[MVS] triclinic tetrathiafulvalene (C6H4S4), at p = 1.5 GPa: calculated band gap = 1.8 eV
[r2SCAN+rVV10] KAgAl2Br8 [#147]: electrons per atom (filled shells, K 3p) = 6.0, band centre from the valence band top (filled shells, K 3p) = -13.02 eV, electrons per atom (filled shells, Ag 4d) = 9.9, band centre from the valence band top (filled shells, Ag 4d) = -1.82 eV, electrons per atom (filled shells, Al 3p) = 1.6, electrons per atom (filled shells, Br 4p) = 5.4
[r2SCAN+U] SrMoF6 [#2]: mean phonon frequency (Sr) = 101 cm-1, mean phonon frequency (Mo) = 257 cm-1, mean phonon frequency (F) = 296 cm-1
[r2SCAN] chalcopyrite AgGaS2 [#122]: hole mass (harmonic mean over directions) = 0.531 m_e
[HSE06] SrCaZnP2 [Cmc21], interstitial H: transition level above valence band (+1/-1) = 0.83 eV, transition level below conduction band (+1/-1) = 0.18 eV
[r2SCAN with HSE06 band edges] ferroelectric LiNbO3 [R3c], Nb on Li's site (remark: further charges may be stable): unpaired electrons (charge +4) = 0.00, unpaired electrons (charge +3) = 1, unpaired electrons (charge +2) = 0.00
[r2SCAN] wurtzite AlN, nitrogen–nitrogen defect pair (N_i–N_i) (remark: the host may rearrange around N_i–N_i(-4); N_i–N_i(-4) may not be converged): binding energy (positive if they attract) (N_i(-3) + N_i(-1) → N_i–N_i(-4)) = -0.21 eV
[r2SCAN] Sr2NiPtIn4 [#38]: formation energy = -0.6 eV/atom
[r2SCAN with HSE06 band edges] Cd3BeS4 [#121], lithium atom occupying a cadmium lattice site, crystallographic site 2a located at 0, 0, 0: transition level above valence band (0/-1) = 0.46 eV, transition level below conduction band (0/-1) = 2.24 eV
[r2SCAN] rhabdophane-type NdPO4, at T = 300 K: median free path (heat carriers) = 31 nm, median speed (heat carriers) = 3.0 km/s, median lifetime (heat carriers) = 8.6 ps
[r2SCAN] Zr2ON2 [#1]: elastic constant (C45) = 6.6 GPa, elastic constant (C46) = -0.3 GPa, elastic constant (C56) = -0.2 GPa
[r2SCAN] LaRhSi2 [#63]: highest mode slope = 5.4 cm-1/GPa, highest mode Gruneisen parameter = 1.77, least Gruneisen parameter of modes from 50 cm-1 = -0.6, bulk modulus = 120 GPa
[r2SCAN] Li4Nd3Ge4 [#71]: nearest neighbours (Ge–Ge) = 2.52 Å, nearest neighbours (Li–Li) = 2.60 Å, nearest neighbours (Li–Ge) = 2.64 Å, nearest neighbours (Nd–Ge) = 3.09 Å, nearest neighbours (Li–Nd) = 3.12 Å
[r2SCAN] Sr2RhAu3Ga4 [#115]: states at Fermi level with spin-orbit coupling = 0.50 per eV per atom
[r2SCAN] CaYAuZn [F-43m]: nearest neighbours (Ca–Au) = 3.10 Å, nearest neighbours (Ca–Zn) = 3.10 Å, nearest neighbours (Y–Au) = 3.10 Å
[PBEsol] PbHg2ZnTe4 [#115]: mean electron effective mass = 0.17 m_e
[r2SCAN with HSE06 band edges] interface between Nb3Si and a-HfSiO4 (remark: a learned potential made the glass; doubtful): hole barrier = 4.49 eV
[r2SCAN] HoRh3Si2 [#191]: nearest neighbours (Rh–Si) = 2.41 Å, nearest neighbours (Ho–Si) = 3.16 Å
[r2SCAN+rVV10] As2P [#12]: hole mass (at 24° from [101]) = 0.23 m_e, hole mass (along b) = 0.99 m_e, hole mass (at 13° from [10−1]) = 1.3 m_e
[r2SCAN] Sr2SnBr8 [#12]: density = 4.162 g/cm³, mean distance to the nearest neighbour = 2.753 Å, lattice constant a = 12.85 Å, lattice constant b = 9.889 Å, lattice constant c = 6.257 Å, β of the conventional cell = 110.5 °
[r2SCAN] NbCoP [Pnma]: volume = 13 Å³/atom
[HSE06] Ho2Te3 [#70]: lattice thermal conductivity in its best direction at 300 K by the Boltzmann equation in HSE06 = 2.25 W/(m K)
[r2SCAN] La5Ge3C [P63/mcm]: electrons per atom (filled shells, La 5d) = 1.9, electrons per atom (filled shells, La 4f) = 0.2, band centre from the Fermi level (filled shells, La 4f) = -0.93 eV, electrons per atom (filled shells, Ge 4s) = 1.4, band centre from the Fermi level (filled shells, Ge 4s) = -7.43 eV, electrons per atom (filled shells, Ge 4p) = 3.0
[r2SCAN] Ag3Au3In [#176]: reflectance (450 nm) = 59 %, reflectance (550 nm) = 82 %, reflectance (633 nm) = 86 %, reflectance (650 nm) = 87 %
[PBEsol] CuIn2Sb2 [#14] (remark: without LO-TO splitting): highest zone-center phonon frequency = 178 cm-1
[HSE06] K2Hg3Ge2S8 [Aea2]: calculated band gap = 2.3 eV; vs observed: band gap = 2.64 eV (α, orthorhombic)
[r2SCAN] BeZn3S4 [#160], uniaxial [1-100] strain of +0.8%: lowest optical phonon at the zone centre (negative if imaginary) = 60.68 cm⁻¹, mean electronic relative permittivity = 5.295, long-wavelength refractive index (mean over directions) = 2.301
[r2SCAN] B2 NiTi, at p = 4 GPa: volume = 13 Å³/atom; vs observed: NiTi (P21/m) at ambient pressure: volume = 13.64 Å³/atom (diffraction)
[r2SCAN] PdTa4S8 [#194]: site moments (Pd) = 0.45 μB
[Boltzmann equation in r2SCAN+rVV10] VS [#194], temperature: 300 (remark: without scattering by spins): mean lattice thermal conductivity in r2SCAN with dispersion forces at 300 K = 25.4 W/(m K), lattice thermal conductivity in its worst direction at 300 K by the Boltzmann equation in r2SCAN = 23.13 W/(m K), ratio of the best direction's lattice thermal conductivity to the worst's at 300 K by the Boltzmann equation in r2SCAN = 1.29
[r2SCAN+U] LiFePO4 [#63]: percent change of axes for 1 percent of volume (a) = 0.34, percent change of axes for 1 percent of volume (b) = 0.23, percent change of axes for 1 percent of volume (c) = 0.43
[PBEsol] tetragonal perovskite SnTiO3 (remark: doubtful: two programs disagree under PBEsol): static dielectric constant = 63